double perovskite Nd₂MgIrO₆ was studied in HSE06, where its high-frequency dielectric constant ε∞ equals 4.80, its n equals 2.19, its optical anisotropy Δn equals 0.067, its R (below Eg) equals 0.139 and its αe equals 16.2 Å³ per formula unit.

murdochite-type Ni₆MnO₈ was studied in r2SCAN+U and HSE06, where its high-frequency dielectric constant ε∞ equals 5.00, its vibrational part of the static dielectric constant equals 5.61, its n equals 2.24, its optical anisotropy Δn equals 0.000, its R (below Eg) equals 0.146 and its αe equals 19.7 Å³ per formula unit.

tetragonal CaMnF₄ (I4/mcm) was studied in HSE06, where its high-frequency dielectric constant ε∞ equals 2.25, its n equals 1.50, its optical anisotropy Δn equals 0.000, its R (below Eg) equals 0.040 and its αe equals 5.36 Å³ per formula unit.

Within r2SCAN+U+rVV10 with independent particles and r2SCAN+U+rVV10's gap, lawrencite (FeCl₂) (on the r2SCAN+U+rVV10 structure) is found to have a high-frequency dielectric constant ε∞ of 3.70.

Within HSE06, monoclinic CaTeO₃ (P2₁) is found to have a high-frequency dielectric constant ε∞ of 3.14, a n of 1.77, an optical anisotropy Δn of 0.070, a R (below Eg) of 0.077 and an αe of 8.54 Å³ per formula unit.

As measured, ZrO2 (P21/c) has a refractive index of 2.19 (baddeleyite, at 589 nm) and a size of the birefringence of 0.07 (baddeleyite, greatest minus least index). As measured, ZrO2 (phase not stated) has an electronic permittivity of 4.8 (from refractive index squared). monoclinic ZrO₂ (P2₁/c) was studied in r2SCAN, where its high-frequency dielectric constant ε∞ equals 4.85, its vibrational part of the static dielectric constant equals 15.2, its n equals 2.20, its optical anisotropy Δn equals 0.095, its R (below Eg) equals 0.141 and its αe equals 4.75 Å³ per formula unit.

Within HSE06, SrYAgS3 (C2/m) is found to have a high-frequency dielectric constant ε∞ of 5.64, a n of 2.37, an optical anisotropy Δn of 0.026, a R (below Eg) of 0.166 and an αe of 20.3 Å³ per formula unit.

Bi2MoO6 (Pca21) was studied in HSE06, where its high-frequency dielectric constant ε∞ equals 5.45, its n equals 2.33, its optical anisotropy Δn equals 0.090, its R (below Eg) equals 0.160 and its αe equals 17.9 Å³ per formula unit.

Within HSE06, on the structure from r2SCAN, monoclinic Ca₂ScRuO₆ (P2₁/c) is found to have a high-frequency dielectric constant ε∞ of 5.18.

trigonal Ba₃CdTa₂O₉ (P-3m1) was studied in r2SCANh, where its high-frequency dielectric constant ε∞ equals 4.20, its lowest optical phonon frequency at Γ equals 79 cm⁻¹ and its highest phonon frequency at Γ with the non-analytical term correction equals 849 cm⁻¹.

SrB5O7F3 (Cmc21) was studied in r2SCAN, where its high-frequency dielectric constant ε∞ equals 2.31, its vibrational part of the static dielectric constant equals 2.49, its n equals 1.52, its optical anisotropy Δn equals 0.098, its R (below Eg) equals 0.043 and its αe equals 12.8 Å³ per formula unit.

orthorhombic CuPtRhS₄ (Imma) was studied in r2SCAN, where its high-frequency dielectric constant ε∞ equals 14.9, its vibrational part of the static dielectric constant equals 0.28, its n equals 3.85, its optical anisotropy Δn equals 0.015, its R (below Eg) equals 0.346 and its αe equals 23.7 Å³ per formula unit.

Sr2Sc2O5 (P4/mmm) was studied in r2SCAN (remark: has imaginary modes), where its high-frequency dielectric constant ε∞ equals 3.93, its n equals 1.98, its optical anisotropy Δn equals 0.046, its R (below Eg) equals 0.108, its αe equals 15.3 Å³ per formula unit and its max. polar LO freq. equals 843 cm⁻¹.

Within HSE06, rhombohedral Ba₃ZnPtO₆ (R-3c) is found to have a high-frequency dielectric constant ε∞ of 4.41, a n of 2.10, an optical anisotropy Δn of 0.107, a R (below Eg) of 0.126 and an αe of 21.6 Å³ per formula unit.

Within r2SCAN, CuGa(SO4)2 (C2/m) is found to have a high-frequency dielectric constant ε∞ of 2.81, a vibrational part of the static dielectric constant of 3.93, a n of 1.68, an optical anisotropy Δn of 0.058, a R (below Eg) of 0.064 and an αe of 13.6 Å³ per formula unit.

K2NaCuF6 (Fm-3m) was studied in r2SCAN and HSE06, where its high-frequency dielectric constant ε∞ equals 2.26, its vibrational part of the static dielectric constant equals 4.25, its n equals 1.50, its optical anisotropy Δn equals 0.000, its R (below Eg) equals 0.041 and its αe equals 9.71 Å³ per formula unit.

Within HSE06, Ca2Co2B2P4O16(OH)2·4H2O (P-1) is found to have a high-frequency dielectric constant ε∞ of 2.55, a n of 1.60, an optical anisotropy Δn of 0.029, a R (below Eg) of 0.053 and an αe of 33.4 Å³ per formula unit.

orthorhombic CsYHgSe₃ (Cmcm) was studied in HSE06, where its high-frequency dielectric constant ε∞ equals 5.42, its n equals 2.33, its optical anisotropy Δn equals 0.402, its R (below Eg) equals 0.159 and its αe equals 26.4 Å³ per formula unit.

LiCa3OsO6 (R-3c) was studied in r2SCAN and HSE06, where its high-frequency dielectric constant ε∞ equals 4.16, its vibrational part of the static dielectric constant equals 10.8, its n equals 2.04, its optical anisotropy Δn equals 0.000, its R (below Eg) equals 0.117 and its αe equals 16.3 Å³ per formula unit.

Within PBEsol+U, triclinic Sc₂V₃O₈ (P-1) is found to have a high-frequency dielectric constant ε∞ of 7.44, a vibrational part of the static dielectric constant of 14.1, a n of 2.73, an optical anisotropy Δn of 0.832, a R (below Eg) of 0.215 and an αe of 22.9 Å³ per formula unit.

Experimentally, YF3 (Pnma) has an electronic permittivity of 2.289 (along a, 295 K, polarized infrared reflectance) and a refractive index of 1.46 (at 2500 nm). Within r2SCAN, orthorhombic YF3 (Pnma) is found to have a high-frequency dielectric constant ε∞ of 2.57, a vibrational part of the static dielectric constant of 8.33, a n of 1.60, an optical anisotropy Δn of 0.039, a R (below Eg) of 0.054 and an αe of 3.92 Å³ per formula unit.

Within r2SCAN and r2SCAN+rVV10, trigonal W₃Te₄Se₂ (P3m1) is found to have a high-frequency dielectric constant ε∞ of 13.1, a vibrational part of the static dielectric constant of 0.51, a n of 3.62, an optical anisotropy Δn of 1.515, a R (below Eg) of 0.321 and an αe of 42.4 Å³ per formula unit.

Within PBEsol+U, LaMoO4 (C2/c) is found to have a high-frequency dielectric constant ε∞ of 5.43, a vibrational part of the static dielectric constant of 18.2, a n of 2.33, an optical anisotropy Δn of 0.147, a R (below Eg) of 0.159 and an αe of 11.5 Å³ per formula unit.

monoclinic LaAsO₃ (P2₁/m) was studied in HSE06, where its high-frequency dielectric constant ε∞ equals 4.31, its n equals 2.08, its optical anisotropy Δn equals 0.042, its R (below Eg) equals 0.122 and its αe equals 8.88 Å³ per formula unit.